Computed values

LAK gives B2 RuAl an elastic stiffness coefficient c33 of 326 GPa, an elastic stiffness coefficient c44 of 124 GPa and an elastic stiffness coefficient c66 of 124 GPa.
GGA-PBEsol gives Ti6HfSiC4 [No. 187] an elastic stiffness coefficient c33 of 299.5 GPa, an elastic stiffness coefficient c44 of 90.57 GPa, a VRH Poisson's ratio of 0.237, an aggregate compressional wave velocity V_P of 7.299 km/s, a polycrystalline transverse sound velocity of 4.284 km/s and an elastic-constant Debye temperature T_D of 608.9 K.
MS2 predicts that MnAl2O4 spinel [Fd-3m] has an elastic stiffness coefficient c33 of 273 GPa, an elastic stiffness coefficient c44 of 96.0 GPa and an elastic stiffness coefficient c66 of 96.0 GPa. Measurements on MnAl2O4 (Fd-3m) find a C44 of 124.9 GPa (single crystal, Brillouin scattering).
GGA-PBEsol gives HfTiAsP [No. 186] an elastic stiffness coefficient c33 of 248.1 GPa, an elastic stiffness coefficient c44 of 139.7 GPa, a VRH Poisson's ratio of 0.239, an aggregate compressional wave velocity V_P of 5.691 km/s, a polycrystalline transverse sound velocity of 3.333 km/s and an elastic-constant Debye temperature T_D of 427.8 K.
optB86b-vdW gives Zr3Al [No. 221] an elastic stiffness coefficient c33 of 153 GPa, an elastic stiffness coefficient c44 of 77.1 GPa and an elastic stiffness coefficient c66 of 77.1 GPa.
GGA-PBEsol predicts that BaCaZn [No. 129] has an elastic stiffness coefficient c33 of 31.38 GPa, an elastic stiffness coefficient c44 of 12.65 GPa, a VRH Poisson's ratio of 0.224, an aggregate compressional wave velocity V_P of 3.077 km/s, a polycrystalline transverse sound velocity of 1.835 km/s and an elastic-constant Debye temperature T_D of 186.7 K.
r²SCAN gives LuCu4 [No. 87] an elastic stiffness coefficient c33 of 111.7 GPa, an elastic stiffness coefficient c44 of 46.68 GPa, a VRH Poisson's ratio of 0.374, an aggregate compressional wave velocity V_P of 3.906 km/s, a polycrystalline transverse sound velocity of 1.749 km/s and an elastic-constant Debye temperature T_D of 242.6 K.
revTPSS gives topaz-OH (Al2SiO4(OH)2) [No. 62] an elastic stiffness coefficient c33 of 273 GPa, an elastic stiffness coefficient c44 of 110 GPa and an elastic stiffness coefficient c66 of 96.0 GPa.
SCAN gives Bi2Ge3O9 [No. 176] an elastic stiffness coefficient c33 of 74.5 GPa, an elastic stiffness coefficient c44 of 30.4 GPa and an elastic stiffness coefficient c66 of 44.9 GPa.